When gallium selenide (P-6m2) is calculated with r²SCAN+rVV10, the rigidity modulus is 19.7 GPa, the elastic modulus is 48.9 GPa, the Poisson's ratio ν is 0.24, the crystal density is 5.03 g cm⁻³, the bulk modulus −V(∂P/∂V) is 26.1 GPa and the elastic anisotropy (universal index) is 3.3. When it is measured, the bulk modulus is 35.5 GPa (synchrotron X-ray diffraction in a diamond anvil cell). When GaSe (hexagonal, P63/mmc) is measured, the density is 5.03 g/cm³. We ran r²SCAN+U+rVV10 on (VO)2F4·3H2O (C2/c) and found that its antiferromagnetic-to-paramagnetic transition temperature is 3.1 K, its TMF is 9.8 K, its Weiss temperature θW is -6.0 K, its magnon bandwidth W is 6.1 meV, its maximum spin-wave velocity is 1.7 km/s and its minimum magnon velocity v_min is 0.37 km/s. We ran r²SCAN+U+rVV10 on Tl3MnCl7 (P4/mbm) and found that its absolute local spin moment on Mn including SOC is 3.18 μB and its net spin magnetisation including spin-orbit coupling is 3.00 μB per formula unit. When NiAs-type scandium monotelluride (P63/mmc) is calculated with PBEsol with spin–orbit coupling, the superconducting critical temperature Tc at μ* = 0.10 is 0.32 K and the superconducting critical temperature Tc at μ* = 0.16 is 0.00 K. When Se on Al's site in MgAl2Se4 (R-3m) is calculated with HSE, the (−/3−) charge transition level above the VBM is 1.74 eV and the (−/3−) charge transition level below the CBM is 0.34 eV. When Cs2PuCl4F2 (C2/m) is calculated with r²SCAN+rVV10, the volume is 28.7 Å³/atom. We ran r²SCAN+rVV10 and r²SCAN on BaCuScTe3 (Cmcm) and found that its Fröhlich α (electrons) is 1.06, its binding energy of the electron polaron is 23 meV, its polaron-renormalized electron effective mass is 0.71 m0, its dimensionless Fröhlich hole–phonon coupling constant is 0.804, its binding energy of the hole polaron is 17 meV and its polaron mass for holes is 0.37 m0. We ran r²SCAN on In2Al2P3As (P-4m2) ([110] axis strained uniaxially by -1.5%) and found that its softest optical mode frequency at q = 0 (negative if unstable) is 52.71 cm-1. We ran r²SCAN+rVV10 on Rb2PtI2Cl4 (I4/mmm) and found that its energy above the hull (EAH) is 20 meV/atom, its cohesive energy of the solid is 3.09 eV/atom, its crystal density is 4.58 g cm⁻³ and its formation enthalpy with spin-orbit coupling is -1.319 eV/atom. We ran r²SCAN on BaCaLa2Ir (P4/mmm) and found that its unscreened Drude ħω_p is 2.62 eV, its energy of the lowest-lying plasmon is 9.60 eV, its LSPR quality factor −ε′/ε″ (λ = 633 nm) is 0.06, its solar absorptance αs (opaque) is 46 %, its light transmittance τv of a 10 nm layer is 30 % and its spectral extent of optical hyperbolicity is 0.00 eV. When ZnP (P-1) is calculated with HSE, the calculated smallest direct gap is 0.30 eV, the calculated fundamental gap including spin–orbit effects is 0.24 eV and the calculated spin-orbit-corrected direct band-gap energy is 0.30 eV. We ran r²SCAN on alpha-Zr (P63/mmc) and found that its unit-cell parameter a is 3.247 angstrom, its unit cell dimension c is 5.152 angstrom, its crystal density is 6.442 g cm⁻³, its nearest-neighbor distance averaged over all atoms is 3.186 angstrom and its average distance between Zr and its 12 nearest neighbours is 3.216 angstrom. Measurements on it find a = 3.232, c = 5.147 Å and a density of 6500 kg/m³, or 6.5 g/cm³ (343 K). When Cr7Ge (P-4m2) is calculated with GGA-PBEsol, the crystal density is 7.82 g cm⁻³, the energy above the lowest-energy combination of other phases is 93 meV/atom and the DOS(EF) is 0.49 per eV per atom. We ran mBEEF on Ni4BP (P4/mmm) and found that its DOS near EF (about ±0.2 eV) is 0.452 states/eV per atom. When Sr2Zn4AlSi3 (P-4m2) is calculated with r²SCAN, the shortest Zn–Si bond length is 2.46 angstrom, the shortest Zn–Al bond length is 2.59 angstrom and the shortest Sr–Si bond length is 3.22 angstrom. When RbCdLaF6 (P312) is calculated with r²SCAN (remark: doubtful: two programs disagree under PBEsol), the unit cell dimension c is 5.627 angstrom.